Compound	Symmetry	Case	Functional	Result	experiment
trigonal Al2Ta6O11	P-3m1, trigonal	temperature: 300	r2SCAN	c-axis lattice thermal conductivity at room temperature from the Boltzmann transport equation with r2SCAN 18.13 W/m·K; phonon thermal conductivity divided by linear expansion coefficient at room temperature from r2SCAN 6.66 MW/m	-
tetragonal FeGa3	P42/mnm, tetragonal	temperature: 300	r2SCAN	c-axis lattice thermal conductivity at room temperature from the Boltzmann transport equation with r2SCAN 5.87 W/m·K	thermal conductivity = 3.2 W/(m K) (300 K, less the electrons' part, lattice part)
orthorhombic ZrSnO4	Cmmm, orthorhombic	temperature: 300	r2SCAN	c-axis lattice thermal conductivity at room temperature from the Boltzmann transport equation with r2SCAN 39.34 W/m·K	-
monoclinic K2LiVO4	P21/c, monoclinic	temperature: 300	r2SCAN	c-axis lattice thermal conductivity at room temperature from the Boltzmann transport equation with r2SCAN 0.62 W/m·K	-
CuCdAlTe3	C2221	temperature: 300	r2SCAN	c-axis lattice thermal conductivity at room temperature from the Boltzmann transport equation with r2SCAN 4.90 W/m·K	-
orthorhombic TlBr3	Cccm, orthorhombic	temperature: 300	r2SCAN	c-axis lattice thermal conductivity at room temperature from the Boltzmann transport equation with r2SCAN 0.50 W/m·K	-
orthorhombic Cs3VTe3Se	Pnma, orthorhombic	temperature: 300	r2SCAN+rVV10	c-axis lattice thermal conductivity at room temperature from the Boltzmann transport equation with r2SCAN 0.19 W/m·K	-
CdIn4P4S	R3m	temperature: 300	r2SCAN	c-axis lattice thermal conductivity at room temperature from the Boltzmann transport equation with r2SCAN 16.65 W/m·K	-